Within MACE-MPA-0 (machine-learned potential), Ga1 I4 Na1 [I-4, no. 82] is found to have a volume of 50 Å³/atom.
Within r2SCAN+rVV10, Se4 Sn1 Sr3 [P4/mmm, no. 123] is found to have a mean Bader charge (Sr) of 1.50 e, a mean Bader charge (Sn) of 0.92 e and a mean Bader charge (Se) of -1.35 e.
Within r2SCAN with HSE06's opening, amorphous SiO2/largely crystalline HfO2 with a mixed oxide layer of 75% Ho and 25% Ti (remark: a learned potential made the glass; 4f levels left out) is found to have a theoretical slab gap of 4.509 eV.
Li8 O6 Si1 [P63cm, no. 185] was studied in DFT (r2SCAN), where its switching barrier upper bound equals 136 meV/atom, its polar well depth upper bound equals 136 meV/atom, its ideal switching field upper bound equals 354 MV/cm and its non-polar reference's energy above the crystal equals 136 meV/atom.
Li3 Nb4 O12 [P1, no. 1] was studied in r2SCAN and HSE06, where its static permittivity equals 39.
Within DFT (r2SCAN), O1 Pd1 Ti3 [Cmcm, no. 63] is found to have a permittivity at 633 nm (ε1) of -5.0 and a permittivity at 633 nm (ε2) of 25.
Within DFT-PBEsol, Co1 Ge2 In3 Sc3 [P-62m, no. 189] is found to have an elastic constant C33 of 148.5 GPa, an elastic constant C44 of 74.58 GPa, a Poisson's ratio (Hill average) of 0.245, a longitudinal speed of sound in a polycrystal of 5.083 km/s, a transverse speed of sound in a polycrystal of 2.954 km/s and an elastic Debye temperature of 367.4 K.
Within DFT (r2SCAN), La5RhAu2 [Pbam] is found to have an electrons per atom (filled shells, Au 5d) of 9.5 and a band centre from the Fermi level (filled shells, Au 5d) of -4.95 eV.
Within hybrid DFT (HSE06), O9 Re2 V1 [Cmc21, no. 36] is found to have a theoretical least direct gap of 3.27 eV and a theoretical band gap with spin-orbit coupling of 3.22 eV.
Within hybrid DFT (HSE06), Cr2(PO4)I [P21/c] is found to have a theoretical least direct gap of 3.15 eV and a theoretical band gap with spin-orbit coupling of 3.09 eV.
Within hybrid DFT (HSE06), BaCaMg4As4 [Cmme] is found to have a theoretical band gap of 1.0 eV.
high-temperature Ru2Ge3 (P = 6 GPa) was studied in DFT-PBEsol, where its volume equals 15 Å³/atom. Experiment gives Ru2Ge3 (P-4c2) at ambient pressure a volume of 14.76 Å³/atom (diffraction).
In-site Mg in Ca1 In2 S4 [Cccm, no. 66] was studied in r2SCAN with HSE06 band edges (remark: further charges may be stable), where its emission width at 300 K (electron capture at charge 0) equals 0.50 eV.
Within DFT (r2SCAN), Ni1 Rh2 Sb1 [I4/mmm, no. 139] is found to have a sizes of spin moments (with spin-orbit coupling, Ni) of 0.77 μB.
Er2O2Se(0001) [P-3m1] on InVO4(010) [Cmcm] was studied in r2SCAN+rVV10, where its work of separation equals 1.00 J/m², its shortest distance across equals 1.85 Å and its interface dipole equals -1.43 eV.
Ag5 Cl12 Sc2 [C2/m, no. 12] was studied in r2SCAN+rVV10, where its plasma frequency equals 1.35 eV, its rms Fermi velocity equals 4.34 ×10⁵ m/s, its resistivity times mean free path equals 117 ×10⁻¹⁶ Ω m², its lowest plasma frequency equals 0.12 eV, its highest plasma frequency equals 2.32 eV and its resistivity times mean free path along best axis equals 39.5 ×10⁻¹⁶ Ω m².
Within DFT (r2SCAN), Cu2 S7 U3 [P63, no. 173] is found to have an energy above hull of 0.0 meV/atom, a cohesive energy of 5.22 eV/atom, a density of 7.45 g/cm³ and a formation energy with spin-orbit coupling of -1.481 eV/atom.
Within DFT (r2SCAN), Al3 Pt5(041) [Pbam, no. 55] (terminated by Pt2Al over PtAl) is found to have a work function of 5.1 eV.
A Sc antisite on the Ta site in double perovskite Ba2ScTaO6 was studied in hybrid DFT (HSE06) (remark: further charges may be stable), where its transition level above valence band (0/-2) equals 0.73 eV and its transition level below conduction band (0/-2) equals 3.92 eV.
Cr1 Fe4 Rh1 [F-43m, no. 216] was studied in DFT-PBEsol (remark: doubtful), where its lowest optical phonon at the zone centre (negative if imaginary) equals 117.7 cm⁻¹.
Within r2SCAN+U, barysilite (Pb8MnSi6O21) is found to have a rms displacement along one axis at 0 K (Pb) of 0.036 Å, a rms displacement along one axis at 0 K (Mn) of 0.044 Å, a rms displacement along one axis at 0 K (Si) of 0.043 Å and a rms displacement along one axis at 0 K (O) of 0.062 Å.
Within DFT (r2SCAN), N3 Rh1 Sr3 [P63/m, no. 176] is found to have a field gradient Vzz (Sr) of 10.6 ×10²¹ V/m², a field gradient's asymmetry (Sr) of 0.37, a quadrupole coupling size (Sr) of 78.2 MHz, a highest NQR line (Sr) of 12.9 MHz, a field gradient Vzz (Rh) of -15.0 ×10²¹ V/m² and a field gradient's asymmetry (Rh) of 0.00.
AlNi6Cu [P4/mmm] was studied in EAM (force field), where its volume equals 12 Å³/atom.
Within hybrid DFT (HSE06), In4AlP3Sb2 [Imm2] (at 6 GPa) is found to have a lowest optical phonon at the zone centre (negative if imaginary) of 25.59 cm⁻¹.
Ge3 Rh1 V12 [Pmmm, no. 47] was studied in DFT (r2SCAN), where its plasma frequency equals 2.31 eV, its rms Fermi velocity equals 1.65 ×10⁵ m/s, its resistivity times mean free path equals 16.7 ×10⁻¹⁶ Ω m², its lowest plasma frequency equals 2.14 eV, its highest plasma frequency equals 2.47 eV and its resistivity times mean free path along best axis equals 14.0 ×10⁻¹⁶ Ω m².
As3 La2 Sr1 [P-3m1, no. 164] was studied in r2SCAN+rVV10, where its band centre from the Fermi level (filled shells, As 4p) equals -1.01 eV.
NdS(100) [Fm-3m] on CuI(10-10) [P63mc] was studied in r2SCAN+rVV10, where its shortest distance across equals 2.18 Å and its interface dipole equals -1.29 eV.
ordered Cd0.75Hg0.25S [Amm2, no. 38] (-0.75% (010) biaxial strain) was studied in PET-OMAD-S (machine-learned potential), where its volume equals 26 Å³/atom.
Within DFT (r2SCAN), Ba1 Cu1 La2 S5 [I4/mcm, no. 140] is found to have a nearest neighbours (Cu–S) of 2.26 Å, a nearest neighbours (La–S) of 2.84 Å and a nearest neighbours (Ba–S) of 3.40 Å.
Within r2SCAN + spin-orbit coupling, electron carriers in O4 Si1 Sr2 [Fddd, no. 70] is found to have a Seebeck coefficient at 600 K (doping 1e+18 per cm³) of -478 μV/K, a Seebeck coefficient at 600 K (doping 1e+19 per cm³) of -283 μV/K and a Seebeck coefficient at 600 K (doping 1e+20 per cm³) of -113 μV/K.
Within DFT (r2SCAN), Cr1 Mo2 N1 Pt1 [P4/mmm, no. 123] (remark: metallic, and in good metals electrons carry most of the heat) is found to have a bulk over shear modulus of 1.93, a longitudinal sound speed of 6.05 km/s, a transverse sound speed of 3.35 km/s, a mean sound speed of 3.73 km/s, a Debye temperature of 470 K and a minimum lattice thermal conductivity of 1.3 W/(m K).
Within DFT (r2SCAN), Ir1 Ni1 O4(010) [Cmmm, no. 65] (terminated by O over NiIrO2) is found to have an outer atoms move out from slab middle (O) of 0.02 Å.